{"compound": "ScZrRh2", "space_group": "Fm-3m", "method": "DFT (r2SCAN)", "lattice constant a [angstrom]": 6.500, "calculated density [g/cm^3]": 8.273, "mean NN distance [angstrom]": 2.814}
{"compound": "Cs2TlPO4", "space_group": "Imm2", "method": "mTASK", "computed band-gap energy [eV]": 5.69}
{"compound": "AgTe", "space_group": "C2/m", "method": "r2SCAN+rVV10", "ħω_p (intraband, unscreened) [eV]": 5.37, "smallest principal value of unscreened ħω_p [eV]": 1.86, "lowest plasmon energy [eV]": 11.46, "solar absorptance at zero transmittance [%]": 51, "width of the energy range where the principal components of Re ε differ in sign [eV]": 1.84}
{"compound": "La2Ir2Te", "space_group": "P63/mmc", "method": "r2SCAN+rVV10", "average Bader charge of La [e]": 1.65, "average Bader charge of Ir [e]": -1.03, "average Bader charge of Te [e]": -1.26}
{"compound": "PrEr3S6", "space_group": "P21/m", "method": "DFT (r2SCAN)", "Fröhlich polaron constant α of conduction electrons": 1.52, "electron polaron binding energy E_p [meV]": 58, "electron polaron effective mass [m0]": 0.93, "Fröhlich coupling constant α for holes": 1.62, "h⁺ polaron binding energy [meV]": 62, "h⁺ polaron eff. mass [m0]": 1.0}
{"compound": "InGaAl2Sb4", "space_group": "P222", "system": "+1.12% [010]/[100] shear strain", "method": "DFT (r2SCAN)", "computed band-gap energy [eV]": 0.00}
{"compound": "La4RuZn", "space_group": "C2/c", "method": "DFT (r2SCAN)", "Re(ε) at 633 nm": 1.2, "imaginary dielectric function ε_2(633 nm)": 18}
{"compound": "mullite-type YbMn2O5", "method": "r2SCAN+U", "energy above the convex hull [meV/atom]": 0.0, "calculated density [g/cm^3]": 7.03, "spin-orbit-corrected formation energy per atom [eV/atom]": -2.530, "experiment": "density = 6.94 g/cm³ (X-ray)"}
{"compound": "Fe5B2P", "space_group": "I4/mcm", "method": "DFT (r2SCAN)", "iron 3d occupation number per atom": 6.8, "normalized first moment of the occupied Fe 3d projected density of states about E_F [eV]": -3.11, "boron 2p occupation number per atom": 2.8, "normalized first moment of the occupied B 2p projected density of states about E_F [eV]": -5.18, "phosphorus 3p occupation number per atom": 3.8, "normalized first moment of the occupied P 3p projected density of states about E_F [eV]": -6.00}
{"compound": "paradamite (Zn2(AsO4)(OH))", "system": "arsenic–zinc anti-site defect pair, charge: 0", "method": "DFT (r2SCAN)", "energy cost of swapping two nearby atoms [eV]": 3.81}
{"compound": "TiCo2Sn", "space_group": "P4/mmm", "system": "-1% biaxial strain in the (001) plane", "method": "mBEEF", "density of electronic states g(E) within roughly 0.2 eV on either side of the Fermi level [states/eV per atom]": 0.224, "mean Fermi speed [10⁵ m/s]": 5.329, "spin polarisation near the Fermi level [%]": 58.05, "largest single-site spin moment (m_max) [μB]": 1.278, "experiment": "unstrained TiCo2Sn (Fm-3m): ordered moment = 1.03 μB (for Co, Moment per Co)"}
{"compound": "BaInGeH", "space_group": "P3m1", "system": "at the lattice parameters of SrInGeH", "method": "SevenNet-0 (machine-learned potential)", "lowest optical phonon frequency at Γ (imaginary shown as negative) [cm⁻¹]": 65.66}
{"compound": "Sc3Si5", "space_group": "P-62m", "system": "face: (1 0 0)", "method": "r2SCAN+rVV10", "E_surf of the energetically most favourable (100) termination [J/m^2]": 1.01, "work function Φ of the (100) surface (lowest-energy termination) [eV]": 4.56}
{"compound": "Hf2ON2", "space_group": "P1", "method": "r2SCAN shifted to the HSE06 gap", "zero-frequency electronic refractive index": 2.48, "high-frequency dielectric constant": 6.14, "RI at 589 nm": 2.58, "birefringence in the long-wavelength limit": 0.037, "birefringence (λ = 589 nm)": 0.044, "Abbe value": 20}
{"compound": "AuBrCl", "space_group": "P21/c", "method": "r2SCAN+rVV10", "volume [Å³/atom]": 25.4}
{"compound": "Na6Mg(SO4)4", "space_group": "P21/c", "method": "DFT (r2SCAN)", "effective hole mass along a direction tilted 5° from the c axis [m0]": 7.5, "m*_h,b [m0]": 27, "effective mass of holes at 5° to the bc-plane normal [m0]": 48}
{"compound": "Au(100)/MoN(10-10) stack", "method": "r2SCAN+rVV10", "W_sep [J/m^2]": 2.40, "shortest nearest-neighbor distance across the interface [angstrom]": 2.17}
{"compound": "Ta4MnSi", "space_group": "P4/mcc", "method": "DFT (r2SCAN)", "bulk modulus [GPa]": 207}
{"compound": "Zn6SSe2Te3", "space_group": "P3m1", "method": "DFT (PBEsol)", "lowest optical phonon frequency at Γ (imaginary shown as negative) [cm⁻¹]": 27.44, "κ_l,avg (300 K) [W/m-K]": 7.256, "phonon thermal conductivity κ_ph in the plane normal to c at 300 K [W/m-K]": 8.094, "isotopically pure lattice thermal conductivity κ_pure at 300 K, averaged over x, y and z [W/m-K]": 7.503}
{"compound": "K2LiInF6", "space_group": "Fm-3m", "method": "DFT (r2SCAN)", "EFG V_zz (K) [×10²¹ V/m²]": 0.00, "EFG V_zz (Li) [×10²¹ V/m²]": 0.00, "EFG V_zz (In) [×10²¹ V/m²]": 0.00, "EFG V_zz (F) [×10²¹ V/m²]": 7.41, "EFG asymmetry (F)": 0.00}
{"compound": "LaRhPt", "space_group": "Imma", "method": "DFT (r2SCAN)", "ρλ along the worst axis [×10⁻¹⁶ Ω m²]": 14.9}
{"compound": "CaCu2O4", "space_group": "I41/a", "system": "300 K", "method": "DFT (r2SCAN)", "lattice thermal conductivity κ_L [W/m-K]": 17, "isotopically pure κ_ph [W/m-K]": 17, "lattice thermal conductivity κ_L for 100 nm grains [W/m-K]": 9.7, "phonon thermal diffusivity [mm²/s]": 5.8, "volumetric heat capacity at constant volume [MJ/(m³ K)]": 2.86, "anharmonic phonon line width in % of frequency (heat-capacity-weighted average)": 0.96}
{"compound": "DySe", "space_group": "Fm-3m", "system": "(111) surface, ending in half a plane of Se over Dy", "method": "DFT (r2SCAN)", "outward relaxation of surface Se atoms relative to the slab center [angstrom]": -0.05}
{"compound": "AlN", "system": "Y incorporated on the Al sublattice (Y(Al))", "method": "hybrid DFT (HSE06)", "remark": "at or just beyond a band edge in HSE06", "ε(0/−) − E_v [eV]": 5.86, "E_c − ε(0/−) [eV]": -0.26}
{"compound": "AgCd2GaO4", "space_group": "I-42m", "method": "hybrid DFT (HSE06)", "computed band-gap energy [eV]": 1.08}
{"compound": "GdSbBr6", "space_group": "C2", "method": "r2SCAN+rVV10", "energy above the convex hull [meV/atom]": 23, "cohesive energy [eV/atom]": 3.36, "calculated density [g/cm^3]": 4.57, "spin-orbit-corrected formation energy per atom [eV/atom]": -1.360}
{"compound": "LiAg2AsO4", "space_group": "I-4", "method": "DFT (r2SCAN)", "electron DOS mass m_de [m0]": 0.39, "electron effective density of states (Nc) at 300 K [per cm³]": 6.1e+18, "energy separation to the next conduction band [eV]": 4.60, "effective mass of a hole (m*_h) [m0]": 3.1, "hole density-of-states effective mass [m0]": 9.6, "effective density of states at the valence band edge at 300 K [per cm³]": 7.5e+20}
{"compound": "Co3AlSi5", "space_group": "P-1", "system": "neutral antisite Al on the Si sublattice (Al(Si)) (site 2 of 3), periodic cell with 36 atoms", "method": "DFT (r2SCAN)", "density of electronic states g(E) within roughly 0.4 eV on either side of the Fermi level [states/eV per atom]": 0.465}
{"compound": "RbY(TeO3)2", "space_group": "Pnma", "method": "DFT (r2SCAN)", "formation enthalpy [eV/atom]": -2.05}
{"compound": "BaAg2GeTe3S", "space_group": "P1", "method": "r2SCAN with spin–orbit coupling", "remark": "The undoped crystal's own electrons and holes change the coefficient by 10 μV/K or more up to 10¹⁹ per cm³ at 600 K and up to 10¹⁹ at 900 K, and the second set's often at heavier doping and lower temperature too. Those values, of which some even have their sign reversed, hang on the gap, and on giving electrons and holes the same relaxation time. r2SCAN usually makes a gap too narrow. HSE06 gives these bands a gap of 0.65 eV", "intrinsic thermopower at 300 K with a scattering rate proportional to the density of states [uV/K]": -123, "intrinsic thermopower at 600 K with a scattering rate proportional to the density of states [uV/K]": -88, "intrinsic thermopower at 900 K with a scattering rate proportional to the density of states [uV/K]": -68}
{"compound": "Ca3InN", "space_group": "Pm-3m", "method": "DFT (r2SCAN)", "ħω_p (intraband, unscreened) [eV]": 3.80, "lowest plasmon energy [eV]": 6.97, "solar absorptance at zero transmittance [%]": 60, "daylight transmission at 10 nm thickness [%]": 64, "⟨ε_2^inter⟩ (800–2500 nm)": 7.7}
{"compound": "CeO2(111)/BAs(111)B stack", "method": "r2SCAN+rVV10", "W_sep [J/m^2]": 1.33, "shortest nearest-neighbor distance across the interface [angstrom]": 1.23, "interface dipole Δ [eV]": -1.10}